First-principles data

* NaSbN2 (I41/amd): r²SCAN V/N 12.1 Å3/atom
* C54 TiSi2 (No. 70), +1% (001) biaxial strain: GGA-PBEsol V/N 14.0 Å3/atom; vs measured: unstrained TiSi2 (Fddd): volume 14.14 Å³/atom (diffraction)